First-principles data

crystal & symmetry & case & lab value & method & remark & result \\
\hline
CdGaSbO$_5$ & C2/c & - & - & r2SCAN meta-GGA & - & CB effective mass m$_e$* at 9° from the a* direction 0.25 m0; m$_e$* along b 0.26 m0; m$_e$* (9° from [001]) 0.29 m0 \\
SiSSe & P2$_1$/c & -1% uniaxial strain parallel to [001] & - & rMS-RPBEl & doubtful & harmonic average of the effective mass of holes over crystal directions 1.636 m0 \\
BaLa2O2 & I4/mmm & on the lattice of BaY2O2 & - & r2SCAN meta-GGA & - & lowest Γ-point phonon frequency excluding acoustic modes (imaginary reported as negative) -28.62 cm⁻¹ \\
AcInF$_6$ & Fm$\bar{3}$m & - & - & r²SCAN shifted to the HSE06 gap & - & absorption threshold for vertical transitions at α = 10 μm⁻¹ 8.70 eV; direct absorption coefficient at 589 nm 0.00 per μm; ideal solar cell efficiency for a 0.5 μm thick absorber with direct absorption only 0.0 % \\
MnIn$_6$Cl$_8$ & R$\bar{3}$ & - & - & r²SCAN+U+rVV10 & - & hull distance 28 meV atom⁻¹; crystal density 3.96 g cm⁻³ \\
CsTl$_2$AlF$_6$ & R$\bar{3}$m & - & - & r2SCAN meta-GGA & - & hull distance 12 meV atom⁻¹; cohesive energy E$_c$ 4.33 eV per atom; crystal density 5.66 g cm⁻³; formation energy with SOC -2.921 eV per atom \\
RhSbO$_4$ & I4$_1$md & - & - & r²SCAN+U & - & total magnetic moment per atom 0.00 μ_B/atom \\
Nb$_{12}$IrAl$_3$ & Pmmm & - & - & r2SCAN meta-GGA & - & calculated energy gap 0.00 eV \\
MnO$_2$(100) on top of CdSiAs$_2$(110) & - & - & - & r²SCAN+rVV10 & - & work of separation 1.31 J m-2; shortest distance across the interface 1.67 Å; interface dipole 2.15 eV \\
VAu$_2$ & P6/mmm & - & - & MACE-MPA-0 (machine-learned potential) & not the ground state & elastic constant C$_{44}$ 8.50 GPa; Poisson's ratio (Voigt–Reuss–Hill average) 0.428; polycrystalline longitudinal sound velocity 3.195 km/s; S-wave velocity of the polycrystalline material 1.133 km/s; Debye temperature Θ$_D$ from the average sound velocity 149.5 K \\
C$_{14}$H$_4$S$_{12}$ & P$\bar{1}$ & biaxially strained by +2.4% in the (010) plane, cell otherwise fixed & - & r²SCAN+D3(BJ)-ATM & - & strain energy E$_s$ 2.407 meV atom⁻¹; average in-plane stress (σ$_{xx}$ + σ$_{yy}$)/2 (tensile > 0) 0.761 GPa \\
GdNpPO & Pmc21 & - & - & r2SCAN meta-GGA & - & electric field gradient V$_{zz}$ at Gd 17.8 ×10²¹ V/m²; EFG asymmetry parameter η at the Gd site 0.53; modulus of the gadolinium nuclear quadrupole coupling e²Qq/h 546 MHz; highest Gd NQR frequency 285 MHz; electric field gradient V$_{zz}$ at P 0.60 ×10²¹ V/m²; EFG asymmetry parameter η at the P site 0.65 \\
Ga$_2$V$_2$O$_7$ & C2/c & - & - & r²SCAN+U & - & spin splitting between the valence band edges 2.38 eV; width of the fully spin-polarized energy window above the CBM 0.90 eV \\
sodium bismuth titanate (NaBiTi$_2$O$_6$) & C2/m & - & Bi0.5Na0.5TiO3 (rhombohedral perovskite, R3c): band gap 3.07 eV (powder, UV-vis absorption) & HISS & - & calculated E$_g$ (direct) 4.711 eV; shear modulus (VRH average) 43.31 GPa; VRH Young's modulus 110.0 GPa; energy per atom referenced to the C2/c structure 18.34 meV atom⁻¹; Poisson's ratio (Voigt–Reuss–Hill average) 0.269; polycrystalline longitudinal sound velocity 5.437 km/s \\
Sc$_2$TiRh$_3$ & Cmmm & - & - & r2SCAN meta-GGA & - & unscreened Drude plasma frequency ħω_p 4.56 eV; lowest bare plasma energy over all polarisations 4.02 eV; first (lowest) plasmon energy 10.96 eV; plasmonic quality factor −ε$_1$/ε$_2$ at 633 nm 0.09; solar absorptance of an opaque sample 45 %; T$_{lum}$ (film thickness 10 nm) 35 % \\
TiB on Si(001) & - & - & - & r2SCAN meta-GGA & - & interfacial energy 1.33 J m-2 \\
Ni4GaAs3 & P-6m2 & - & - & SCAN+rVV10 & doubtful: it includes the strain energy of another functional's geometry & formation energy per atom -0.35 eV per atom \\
Y2Pd3PtGe4 & P-4m2 & - & - & r2SCAN meta-GGA & - & 450 nm reflectance 41 %; 550 nm reflectance 47 %; 633 nm reflectance 63 %; 650 nm reflectance 62 % \\
FrAlF$_4$·2H$_2$O & C2/c & - & - & HSE06 hybrid DFT & - & calculated energy gap 8.26 eV \\
NaZnHP$_2$O$_7$ & P$\bar{1}$ & - & - & r2SCAN meta-GGA & - & bulk modulus B$_0$ 66 GPa \\
a-Hf$_{0.6}$B$_{0.4}$O$_{1.8}$ in contact with 4H-SiC & - & - & - & r²SCAN with hybrid band edges & a learned potential made the glass & ΔE$_v$ (barrier for holes from the semiconductor into the insulator) 2.541 eV \\
Y$_2$MoO$_5$ & Pnma & - & - & r²SCAN+U & - & hull distance 33 meV atom⁻¹; crystal density 6.46 g cm⁻³ \\
zinc-blende Ge$_{0.5}$Si$_{0.5}$ & F$\bar{4}$3m & gallium at the germanium position & - & HSE06 hybrid DFT & - & E(0/-1) - E$_{VBM}$ 0.03 eV \\
Ba$_5$In$_2$Al$_3$Sn & P$\bar{6}$m2 & - & - & r2SCAN meta-GGA & - & bulk modulus B$_0$ 31 GPa \\